DFT (r2SCAN) gives tetragonal ZrTiO4 in I41/a a pressure derivative of the highest mode frequency of 2.9 cm-1/GPa, a Grüneisen parameter of the highest-frequency mode of 0.78, a lowest mode gamma of vibrations at 50 cm-1 or higher of -4.0 and a K_0 of 205 GPa. As measured, ZrTiO4 (columbite-type (alpha-PbO2), disordered cations, Pbcn) has a bulk modulus of 144 GPa (ceramic, 300 K, high-pressure x-ray diffraction).
DFT (r2SCAN) gives tetragonal BeAl2SiN4 in I-42m a pressure derivative of the highest mode frequency of 3.6 cm-1/GPa, a Grüneisen parameter of the highest-frequency mode of 0.97, a lowest mode gamma of vibrations at 50 cm-1 or higher of 0.12 and a K_0 of 219 GPa.
r2SCAN+rVV10 predicts that monoclinic ZnInGaTe2Se2 in C2 has a pressure derivative of the highest mode frequency of 4.2 cm-1/GPa, a Grüneisen parameter of the highest-frequency mode of 0.67, a lowest mode gamma of vibrations at 50 cm-1 or higher of -0.1 and a K_0 of 38 GPa.
r2SCAN+rVV10 gives Mg2Al2Te2S3 in P-3m1 a pressure derivative of the highest mode frequency of 7.3 cm-1/GPa, a Grüneisen parameter of the highest-frequency mode of 0.44, a lowest mode gamma of vibrations at 50 cm-1 or higher of -0.8 and a K_0 of 34 GPa.